Simulation summary

Calculations on an orthorhombic Ca2Sn(100)/rhombohedral Ga2O3(10-11) stack with r2SCAN+rVV10 yield a work of interfacial separation of 2.26 J/m^2, a closest atomic contact across the interface of 2.16 Å and an interface dipole of -2.46 eV.

Calculations on In3PdRhTi3 (P-6) with r2SCAN yield an optical dielectric constant (real part, 633 nm) of -0.38 and an Im(ε) at 633 nm of 21.

With r2SCAN+rVV10, we obtain for C15H13Br4NO4 (P-1) a mean Bader charge on carbon atoms of 0.36 e, a mean Bader charge on hydrogen atoms of 0.06 e, a mean Bader charge on oxygen atoms of -1.17 e, a mean Bader charge on nitrogen atoms of -1.28 e and a mean Bader charge on bromine atoms of -0.06 e.

With r2SCAN, we obtain for the (010) surface of Sr2InOsO6 (P21/c) (ending in O over O) a local moment on the osmium atoms nearest the surface of 0.58 Bohr magnetons.

With r2SCAN+rVV10 shifted to the HSE06 gap, we obtain for C12H17NO3S (P-1) an E_onset (direct absorption, α = 1/μm) of 4.96 eV, a computed onset energy in excess of the band gap Eg of 0.03 eV, an E_onset (direct absorption, α = 10/μm) of 5.68 eV, a direct absorption coefficient at 589 nm of 0.00 per μm and a limiting efficiency of a 0.5-micrometre-thick solar cell based on the direct absorption spectrum of 0.0 %.

Calculations on AlMoRu2 (P4/mmm) with r2SCAN yield a Ru-4d N(EF) per eV per Ru atom of 0.48, a Mo-4d N(EF) per eV per Mo atom of 1.03 and an Al-3p N(EF) per eV per Al atom of 0.067.

With r2SCAN, we obtain for Zn7AuLa2 (P-4m2) a product of resistivity and electron mean free path along the least favourable axis of 19.5 ×10⁻¹⁶ Ω m².

Calculations on Mg2Cu2Al3 (C2/m) with r2SCAN yield a Cu-3d N(EF) per eV per Cu atom of 0.063 and an Al-3p N(EF) per eV per Al atom of 0.31.

Calculations on CrMo5V4 (P4/mmm) with r2SCAN yield a volume-normalized absorption cross section of a small nanosphere in water (400–700 nm) of 9.7 μm²/μm³ and a volume-normalized absorption cross section of a small nanosphere in water (700–1350 nm) of 3.8 μm²/μm³.

Calculations on the AuCuF4(0 1 1) surface (P-1) (terminated by a half-occupied layer of Cu, with F beneath, from the bulk band edges) with HSE06 yield a VBM depth below vacuum of 8.94 eV.

With r2SCAN+rVV10, we obtain for Rb2BrF (P4/nmm) an electron DOS effective mass of 0.46 m_e, an effective density of states in the conduction band at 300 K of 7.7e+18 cm^-3, an energy offset of the second conduction band from the first of 1.20 eV, a mh of 5.6 m_e, a hole DOS mass mdh of 14 m_e and an effective density of states in the valence band at 300 K of 1.4e+21 cm^-3.

Calculations on NpSi3 (P4/mmm) with PBEsol yield a magnetic moment of 0.00 μB per atom.

With r2SCAN+rVV10, we obtain for C22H40N14S4 (P-1) an electron mass 5° off the a-axis of 6.1 m_e and an electron m* at 5° relative to the a–b plane normal of 26 m_e.

With r2SCAN+rVV10 with HSE06 band edges, we obtain for Pnma MoO3(100) on I4/mmm Pr2O2Te(102) (remark: 4f levels left out) a band offset VBM(film) − VBM(substrate) of -3.08 eV and a band offset CBM(film) − CBM(substrate) of -2.13 eV.

With r2SCAN+rVV10, we obtain for a trigonal GeO2(10-11)/orthorhombic Si2CN4(100) stack a closest atomic contact across the interface of 1.60 Å.

In the lab, Pt4Y3Ge13 (monoclinic low-temperature form) shows a band gap of 0 eV (a metal, no gap). With r2SCAN, we obtain for Pt4Y3Ge13 (Cc) a computed band-gap energy (incl. SOC) of 0.00 eV.

With r2SCAN, we obtain for Sc2TeS (P63/mmc) a CIELAB lightness L* of 72, a CIELAB a* of -1, a CIELAB b* of 17 and a CIELAB chroma of 17.

With r2SCAN+rVV10, we obtain for Rb3CaCe2S6 (C2/m) a sulfur 3p band centre (filled states only, Fermi level at zero) of -2.30 eV.

With r2SCAN+rVV10, we obtain for Bi2CdCs4 (R-3m) an electron DOS effective mass of 0.25 m_e, an effective density of states in the conduction band at 300 K of 3.2e+18 cm^-3, an energy offset of the second conduction band from the first of 1.11 eV, a mh of 1.6 m_e, a hole DOS mass mdh of 3.1 m_e and an effective density of states in the valence band at 300 K of 1.3e+20 cm^-3.

With r2SCAN, we obtain for GaPd5Sb (P4/mmm) a heat of formation of -0.49 eV/atom.

With HSE06, we obtain for K3Sr2PdO6 (C2/m) a computed direct band gap of 0.64 eV.

With r2SCAN, we obtain for a tungsten-on-palladium substitution (W_{Pd}) in CsCl-type AlPd (1-in-16 replacement) a DOS within ~0.4 eV of EF of 0.337 states/eV per atom.

Calculations on PdRuSc2 (P4/mmm) (same cell size and shape as Sc2RuNi) with HSE06 (remark: doubtful: differences from other cells or methods may come from unequal k-meshes, smearings or other settings) yield a lowest optical phonon frequency at Γ (imaginary shown as negative) of 146.2 cm⁻¹.

Calculations on Rb3EuF6 (R-3m) with r2SCAN yield an electron DOS effective mass of 18 m_e, an effective density of states in the conduction band at 300 K of 1.9e+21 cm^-3, an energy difference from the first conduction band to the next with the same spin of 3.48 eV, a spin splitting between the conduction band edges of 3.55 eV, a hole DOS mass mdh of 32 m_e and an effective density of states in the valence band at 300 K of 4.5e+21 cm^-3.

With r2SCAN+U, we obtain for V4Mn2Ba3O14F2 (C2/m) (temp. 600 K) a third-order anharmonic force in classically sampled thermal configurations as a percent of the harmonic force of 22, a four-phonon scattering as a percentage of all scattering of heat-carrying phonons of 23 and a percentage contribution of tunneling to thermal conductivity of 42.

Calculations on B2 TiNi (Pm-3m) with revTPSS yield a spin moment of titanium of 0.00 Bohr magnetons and a spin moment of nickel of 0.00 Bohr magnetons.

With r2SCAN+D3(BJ), we obtain for AlGaSe3 (Cmc2_1) a heat of formation of -0.83 eV/atom.

With LDA, we obtain for Cd substituting for Bi (site 1 of 3) in Bi3InSe6 (P21/m) (16.7% Cd) a computed HOMO-LUMO gap of 0.000 eV.

Calculations on Ba5Sb3 (P6_3/mcm) with r2SCAN+rVV10 yield a me* in the ab plane of 1.6 m_e and a c-axis electron effective mass of 0.13 m_e.

Calculations on Ti2Si2O7 (C2/m) with r2SCAN+U yield a mean atomic spin moment of titanium including its induced spin density of 1 Bohr magnetons.

Experiment gives Cs2WCl6 (Fm-3m) a volume of 29.87 Å³/atom (293 K, diffraction). Calculations on vacancy-ordered double perovskite cesium hexachlorotungstate(IV) (Fm-3m) with r2SCAN+U+rVV10 yield an average volume per atom of 29.5 Å³ per atom.

With r2SCAN+rVV10, we obtain for Zn(0001)/polar orthorhombic hafnia-type ZrO2(110) (remark: this method failed a lab check: a work of adhesion's change between two substrates) a work of separation (WoS) of 0.94 J/m^2 and an interfacial work of adhesion (bounded above by 2γ of the metal) of 0.94 J/m^2.